Calculated properties

PET-OMAD-S (machine-learned potential) run on ScTiRu2 (P4/mmm, no. 123) finished: G_VRH = 72.16 GPa, modulus of elasticity (Hill average) = 189.9 GPa, highest Γ-point phonon frequency of the simulation cell = 312.9 cm-1, energy relative to the composition-weighted average of ScRu and TiRu in their Pm-3m forms = -7.320 meV/atom, Poisson's ratio (Voigt–Reuss–Hill average) = 0.316, polycrystalline P-wave velocity = 5.707 km s⁻¹
DFT-r2SCAN run on Cs2RbYF6 (Fm-3m, no. 225) finished: high-frequency dielectric constant = 2.12, lowest zone-center optical phonon frequency = -72 cm-1, wavenumber of the highest vibrational mode at the Brillouin zone center with TO–LO splitting = 492 cm-1
PBE+D3(BJ) run on HfSn4S10 (C2/m, no. 12), 2D sheet, 2-layer slab (remark: doubtful: the k-mesh, or the interpolation on it, may be too coarse) finished: cleaving energy = 0.58 J m⁻²
DFT-r2SCAN run on MoIr (P-3m1, no. 164) (remark: doubtful: it includes the strain energy of another functional's geometry) finished: formation energy = -0.05 eV atom⁻¹
derived from a calculation of effective masses (r2SCAN on HSE06+D3's structure, without spin-orbit coupling) run on CuI (P4/nmm, no. 129) finished: average in-plane hole effective mass (r2SCAN) = 0.64 m_e
r2SCAN+D4 run on GeH (P63mc, no. 186) finished: net magnetization = 0.00 Bohr magnetons per atom
DFT-r2SCAN run on CuZnSb (F-43m, no. 216) finished: D_calc = 7.51 g cm⁻³, formation energy with respect to competing phases = 61 meV/atom, energy of cohesion = 2.67 eV atom⁻¹, total density of states (TDOS) at E_F = 0.25 per eV per atom
r2SCAN+rVV10 run on SiSeS (Pna21, no. 33) finished: incompressibility = 29 GPa
r2SCAN+rVV10 run on CuSnTaS5 (P21/m, no. 11) finished: D_calc = 5.20 g cm⁻³, formation energy with respect to competing phases = 37 meV/atom, energy of cohesion = 4.65 eV atom⁻¹
DFT-r2SCAN run on LiMnO2 (C2/c, no. 15) finished: largest local moment = 3.21 μB, magnetisation μ_0M = 0.00 T, lowest energy among non-FM spin configurations, referenced to FM = -50 meV per magnetic atom; vs measured: LiMnO2 (Pmmn): ordered moment 3.69 μB (for Mn, at 11 K, by neutron diffraction, on a powder)
DFT-r2SCAN run on Ba2Mn4GeP3 (P4mm, no. 99) finished: largest local moment = 3.71 μB, magnetisation μ_0M = 0.00 T, absolute spin polarisation at the Fermi level = 0.0 %, lowest energy among non-FM spin configurations, referenced to FM = -336 meV per magnetic atom
PET-OMat, anharmonic (SCPH), static frequency at 300 K (on a structure that the potential relaxed and DFT didn't) run on HgNiF6 (R-3m, no. 166), temperature: 300 finished: lowest static optical phonon frequency at Γ (SCPH, ML potential, 300 K) = -32 cm-1
DFT-r2SCAN run on ThNi3Pt2 (P6/mmm, no. 191) finished: net magnetization = 0.25 Bohr magnetons per atom
DFT-r2SCAN run on LiTm2PS2 (R3m, no. 160) finished: D_calc = 5.63 g cm⁻³, formation energy with respect to competing phases = 25 meV/atom
DFT-PBEsol run on Ni3Sn2P2 (R-3m, no. 166) finished: density of electronic states g(E) within roughly 0.2 eV on either side of the Fermi level = 0.582 states/eV per atom, G_VRH = 41.95 GPa, modulus of elasticity (Hill average) = 112.5 GPa, elastic constant C11 = 167.6 GPa, elastic constant C12 = 95.43 GPa, elastic constant C13 = 85.69 GPa
PET-OMAD-S (machine-learned potential) run on Mg2Si (Fm-3m) finished: G_VRH = 40.95 GPa, modulus of elasticity (Hill average) = 97.18 GPa, elastic constant C11 = 107.3 GPa, elastic constant C12 = 23.81 GPa, elastic constant C44 = 40.43 GPa, Poisson's ratio (Voigt–Reuss–Hill average) = 0.186; vs measured: shear modulus 47.6 GPa (Voigt average from measured stiffnesses), Young's modulus 120 GPa (antifluorite), C11 121 GPa, C12 22 GPa, C44 46 GPa, Poisson's ratio 0.18
r2SCAN+rVV10 run on CaTe3 (P4/mmm, no. 123) finished: D_calc = 5.44 g cm⁻³, energy of cohesion = 3.32 eV atom⁻¹, total density of states (TDOS) at E_F = 0.289 per eV per atom
DFT-HSE06 run on Cs3Bi (Fm-3m) finished: HSE06 bulk modulus = 10 GPa, HSE06 shear modulus G = 4 GPa, modulus of elasticity (HSE06) = 11 GPa
PET-MAD run on BiSn2Te2 (I4/mmm, no. 139), temperature: 800 finished: CTE anisotropy Δα (max − min over a, b and c) between 300 K and 800 K, from MD using a universal MLIP = 0.7 ppm/°C
DFT-PBEsol run on BaAlGe (I41md, no. 109) finished: D_calc = 4.847 g cm⁻³, mean nearest-neighbour distance = 2.833 Å, length of lattice vector a = 4.611 Å, cell parameter along the c axis = 15.27 Å, ⟨d⟩ from the Ba site to its 12 NNs = 3.478 Å
DFT-PBEsol run on ZnSnTe3 (R3m, no. 160) finished: calculated band-gap energy = 0.00 eV
DFT-PBEsol run on TiRu (Pm-3m, no. 221), in the VRu lattice finished: λ_e-ph = 0.140, electronic mean free path ℓ at 300 K = 37.35 nm
CHGNet 0.3.0 (machine-learned potential) run on tetragonal GeO2, under biaxial strain of -2.4% in the (001) plane finished: strain energy per atom = 11.60 meV/atom, average in-plane stress (tensile positive) = -7.876 GPa
DFT-r2SCAN run on Sc2Se3 (R-3m, no. 166) finished: D_calc = 4.34 g cm⁻³, formation energy with respect to competing phases = 66 meV/atom, energy of cohesion = 5.03 eV atom⁻¹; vs measured: Sc2Se3 (Fddd): cohesive energy 4.91 eV per atom (heats of formation); Sc2Se3 (Sc2S3 type, orthorhombic, Fddd): density 4.55 g/cm³ (298 K)
DFT-r2SCAN run on RbSn2(PO4)3 (R-3, no. 148) finished: orientationally averaged coefficient of linear thermal expansion α_L at 300 K from fully quasiharmonic r²SCAN calculations = 7.1 ppm/°C, absolute ratio of negative- to positive-Grüneisen mode contributions to thermal expansion at 300 K, calculated with r²SCAN = 7 %, min. directional CLTE (r2SCAN, 300 K) = 2.1 ppm/°C, maximum directional CTE α_max (r2SCAN, 300 K) = 9.5 ppm/°C, lowest axial thermal expansion coefficient α_min at 300 K from r²SCAN = 2.1 ppm/°C
DFT-PBEsol run on ordered Mg0.5Zn0.5O (P4/mmm, no. 123), +2.4% biaxial (001) strain at constant perpendicular cell length finished: direction-averaged hole mass m_h (harmonic mean) = 0.752 m_e, strain energy per atom = 10.90 meV/atom, average in-plane stress (tensile positive) = 8.309 GPa
DFT (LDA) run on rock-salt ZrN (Fm-3m, no. 225) finished: elastic constant C44 = 125.5 GPa, Poisson's ratio (Voigt–Reuss–Hill average) = 0.255, polycrystalline P-wave velocity = 8.198 km s⁻¹, v_t (polycrystal) = 4.705 km s⁻¹, Debye temperature derived from elastic moduli = 687.6 K; vs measured: C44 138 GPa (rock salt), Poisson's ratio 0.22 (sound velocity), Debye temperature 515 K (calorimetric, heat capacity)
r2SCAN, from the elastic constants run on AlB2-type ZrB2 (P6/mmm, no. 191) finished: longitudinal sound velocity v_l (polycrystalline average) = 9.60 km s⁻¹, polycrystalline transverse sound velocity = 6.25 km s⁻¹, elastic Debye temperature = 936 K; vs measured: Debye temperature 585 K
PBE+D3(BJ) run on WSTe (R3m, no. 160), 2D sheet, 3-layer slab finished: cleaving energy = 0.86 J m⁻²
r2SCAN+rVV10 run on Li3Cd2Cl7 (P-1, no. 2) finished: D_calc = 3.24 g cm⁻³, energy of cohesion = 3.14 eV atom⁻¹
r2SCAN+rVV10 run on rhombohedral SbI3 (R-3) finished: formation energy = -0.37 eV atom⁻¹; vs measured: formation enthalpy -100.4 kJ/mol (hexagonal, 298 K)
DFT-PBEsol run on Sc2AlN3 (I4/mmm, no. 139), uniaxial [001] strain of +1.5% finished: calculated band-gap energy = 0.20 eV